CaMg2P2 (P-3m1)
functional: GW (G0W0@PBEsol)
calculated Eg (direct): 3.248 eV

chalcopyrite CdGeAs2 (I-42d)
functional: hybrid DFT (HSE06)
calculated Eg (direct): 0.459 eV
experimental value: band gap 0.57 eV

zinc-blende BP, uniaxial strain ∥ [111]: +0.5%
functional: hybrid DFT (HSE06)
calculated Eg (direct): 4.282 eV
experimental value: BP (F-43m): smallest direct gap 4.25 eV (film, photo- and electroreflectance)

wurtzite GeC (P63mc), at 3 GPa
functional: GW (G0W0@PBEsol)
calculated Eg (direct): 3.975 eV

antifluorite Na2Se (Fm-3m), -1% isotropic strain within the (110) plane
functional: GW (G0W0@PBE)
calculated Eg (direct): 3.647 eV

ceria (CeO2) (Fm-3m), +2% uniaxial strain along [111], other dimensions held
functional: hybrid DFT (HSE06)
calculated Eg (direct): 3.656 eV
experimental value: unstrained CeO2 (cubic fluorite, Fm-3m): smallest direct gap 3.27 eV (powder, UV-vis absorption)

delafossite AgInO2 (R-3m), at 4 GPa
functional: DFT-PBE
calculated Eg (direct): 0.916 eV
experimental value: AgInO2 (3-layer polytype, R-3m) at ambient pressure: smallest direct gap 3.0 eV (powder, diffuse reflectance)

PbSi2C3 (Imm2), (100)-oriented surface, 8.2 Å thick film
functional: hybrid DFT (HSE06)
remark: doubtful: the step to a band edge, which was taken from another method's bands, may not hold here
calculated Eg (direct): 0.680 eV